formula, space group, method, result, lab value
TiO(NO₃)₂, #11, r²SCAN+rVV10, computed least direct gap 2.91 eV, -
GdAlO₃, #167, HSE06 hybrid DFT, computed least direct gap 6.57 eV, GdAlO3 (Pnma): optical gap = 7.08 eV (host exciton energy)
C₁₂H₉BrClN₃O₄, #2, HSE06 hybrid DFT, computed least direct gap 2.91 eV; computed band gap with spin-orbit coupling 2.91 eV, -
KMgZnBr₅, #15, HSE06 hybrid DFT, computed least direct gap 4.77 eV; computed band gap with spin-orbit coupling 4.64 eV; computed least direct gap with spin-orbit coupling 4.64 eV, -